Computed values

* SiC (P42/mnm): r2SCAN volume per atom 11 Å3/atom; vs experiment: SiC (24-layer polytype, R3m): volume = 10.37 Å³/atom (diffraction)
* Sn$_2$Pd$_2$Sr$_3$ (Pbcm): r2SCAN volume per atom 28 Å3/atom
* AgY$_2$Cd (P4/mmm), -1.2% equibiaxial strain in (001): r2SCAN volume per atom 25 Å3/atom
* Bi$_3$O$_4$ (P1): r2SCAN+rVV10 volume per atom 18 Å3/atom
* ZrTe$_2$Se (P2$_1$/m): HSE06+D3(BJ) volume per atom 25 Å3/atom
* Al$_3$AgZr$_2$ (R-3m): r2SCAN volume per atom 18 Å3/atom
* InAgCa$_2$ (Pmma): r2SCAN volume per atom 27 Å3/atom
* YbSeO$_3$F (P-1): r2SCAN volume per atom 16 Å3/atom
* AlAc$_4$Te$_3$ (Pm-3m): r2SCAN+rVV10 volume per atom 37 Å3/atom
* alpha-N (Pa-3), pressure: 1.5 GPa: SevenNet-0+D3(BJ) (machine-learned potential) volume per atom 16 Å3/atom
* BiGaSr$_2$Sb (Pmmn): r2SCAN+rVV10 volume per atom 33 Å3/atom
* La$_8$AsP$_3$Te$_4$ (R-3m): r2SCAN+rVV10 volume per atom 31 Å3/atom
* In$_2$ZnLa$_3$ (P-3m1): r2SCAN volume per atom 30 Å3/atom
* NaNp2Cl8 (P-1): r2SCAN+rVV10 volume per atom 28 Å3/atom
* Sn$_5$Zn$_2$Sr$_5$ (C2/m): r2SCAN volume per atom 32 Å3/atom
* AlHg$_2$AgSe$_3$S (Cm): PBEsol volume per atom 25 Å3/atom
* SnZnCs$_2$ (Cmcm): r2SCAN volume per atom 44 Å3/atom
* AlMnLiO$_4$ (Imma): r2SCAN+U volume per atom 9 Å3/atom
* Sn$_2$Te$_3$ (R-3m), +1.2% equibiaxial strain in (0001): r2SCAN+rVV10 volume per atom 32 Å3/atom
* CrNb$_3$ (Immm): HSE06 volume per atom 16 Å3/atom
* YLaO$_3$ (R-3): r2SCAN volume per atom 16 Å3/atom
* Li$_2$RbAsI$_6$ (R-3): r2SCAN+rVV10 volume per atom 39 Å3/atom
* BaSrNH (R3m): r2SCAN-L volume per atom 22 Å3/atom
* Zn$_5$HgS$_5$Se (P3m1): PET-MAD-S 1.6 (machine-learned potential) volume per atom 21 Å3/atom